formula & symmetry & system & theory & remark & result & measured \\
\hline
RbNaCd3O4 & Cm & - & r2SCAN shifted to the HSE06 gap & - & computed onset–gap separation (E_onset − E_gap) 0.03 eV; lowest photon energy with direct absorption coefficient α_dir ≥ 10 μm⁻¹ 2.50 eV; coefficient of direct absorption for 589 nm light 5.3 per μm; ideal solar cell efficiency for a 0.5 μm thick absorber with direct absorption only 25.8 % & - \\
V6FeSn & Pm-3 & - & r2SCAN & - & G 78 GPa & - \\
Rb2CdCl2F2 & I4/mmm & - & r2SCAN+rVV10 & - & hole eff. mass (ab plane) 3.5 m_e; hole effective mass along [001] 21 m_e & - \\
Ta4NiP & No. 124 & - & r2SCAN & - & average Bader charge of Ta 0.70 e; average Bader charge of Ni -1.30 e; average Bader charge of P -1.49 e & - \\
LuScTe2 & No. 164 & - & PBEsol & - & mass per unit volume 7.806 g/cm³; ⟨d_NN⟩ 2.910 angstrom; cell parameter a 4.071 angstrom; c lattice constant 28.16 angstrom; average nearest-neighbor distance at the 6-coordinate Te site 2.938 angstrom & - \\
Zr2Pd3Pt4 & No. 12 & - & r2SCAN & - & ε_2^inter(3 eV) 18; ε_2^inter(5 eV) 9.8 & - \\
IrV2S6 & P-1 & - & r2SCAN+rVV10 & - & elastic constant C11 165 GPa; elastic constant C12 19.2 GPa; elastic constant C13 30.3 GPa; elastic constant C22 45.6 GPa; elastic constant C23 39.7 GPa; elastic constant C33 94.3 GPa & - \\
CdZn3Se4 & P-43m & - & HSE06 & - & volume per atom 24.5 A^3/atom & - \\
Y2MnIr4Si3 & No. 115 & - & r2SCAN + spin-orbit coupling & - & Mn orbital moment for magnetization along the c axis 0.011 μ_B; μ_orb of Mn (spins ∥ [110]) 0.013 μ_B & - \\
Sr3Ga2SnPb & No. 44 & - & LDA & doubtful: it includes the strain energy of another functional's geometry & formation enthalpy -0.61 eV/atom & - \\
Rb2HfTeO6(211) & No. 225 & - & r2SCAN+rVV10 & - & surface energy 1.37 J/m^2 & - \\
BaCa2Sb2 & P-3m1 & - & r2SCAN+rVV10 & - & centroid of the Ba-projected phonon DOS 74 cm-1; centroid of the Ca-projected phonon DOS 164 cm-1; centroid of the Sb-projected phonon DOS 94 cm-1 & - \\
InWO4 & No. 14 & - & r2SCAN+U & - & magnetization M 0.00 μB/atom & - \\
Mn3Fe4V6O24 & No. 2 & - & HSE06 & - & computed bandgap 2.29 eV & - \\
rhombohedral antimony(III) telluride & No. 166 & ISPIN = 1 & r2SCAN+rVV10 & - & formation enthalpy -0.13 eV/atom & Sb2Te3 (rhombohedral, R-3m): formation enthalpy = -56.5 kJ/mol (298 K) \\
Cd3AsI2Br & No. 6 & calculated at 300 K & r2SCAN+rVV10 & - & wavenumber below which modes carry 50% of the heat in a polycrystal with 100 nm grains 23 cm-1; wavenumber below which modes carry 90% of the heat in a polycrystal with 100 nm grains 103 cm-1 & - \\
Ni6SnSb & No. 123 & - & r2SCAN & - & reflectance at 450 nm 48 %; reflectance at 550 nm 60 %; reflectance at 633 nm 67 %; reflectance at 650 nm 68 % & - \\
magnesium hexafluorogermanate & No. 148 & calculated at 300 K & r2SCAN & - & heat-carrier mean free path (median) 28 nm; median phonon group velocity (heat-carrying modes) 3.1 km s⁻¹; thermal-conductivity-weighted median phonon lifetime 8.3 ps & - \\
Y5ZnIn4 & No. 123 & - & r2SCAN & - & formation enthalpy -0.57 eV/atom & - \\
C18H20N6O6 & No. 2 & - & r2SCAN+rVV10 & - & minimum hydrogen–nitrogen bond distance d_min 1.02 angstrom; minimum carbon–hydrogen bond distance d_min 1.08 angstrom; minimum oxygen–nitrogen bond distance d_min 1.25 angstrom; minimum carbon–nitrogen bond distance d_min 1.33 angstrom; d_NN(C–C) 1.36 angstrom & - \\
La6SbAs3S2 & No. 12 & - & r2SCAN+rVV10 & - & σ_abs/V for a small spherical nanoparticle in water at λ = 400–700 nm 10 μm²/μm³; σ_abs/V for a small spherical nanoparticle in water at λ = 700–1350 nm 13 μm²/μm³ & - \\
SrMnO3 & Pm-3m & - & r2SCAN+U & - & volume per atom 11.0 A^3/atom & SrMnO3 (P63/mmc): volume = 11.64 Å³/atom (diffraction) \\
NaSc(BH4)4 & No. 63 & - & GW (G0W0@r2SCAN) & - & computed direct gap E_g^dir 8.59 eV; quasiparticle renormalization factor Z at the VBM 0.81; quasiparticle renormalization factor Z at the CBM 0.80 & - \\
ThCu4Au & No. 216 & - & r2SCAN & - & principal component of the electric field gradient at the thorium site 0.00 ×10²¹ V/m²; principal component of the electric field gradient at the copper site -5.20 ×10²¹ V/m²; (V_xx − V_yy)/V_zz at the Cu site 0.00; absolute value of eQV_zz/h at the copper nucleus 27.7 MHz; highest nuclear quadrupole resonance frequency of copper 13.8 MHz; principal component of the electric field gradient at the gold site 0.00 ×10²¹ V/m² & - \\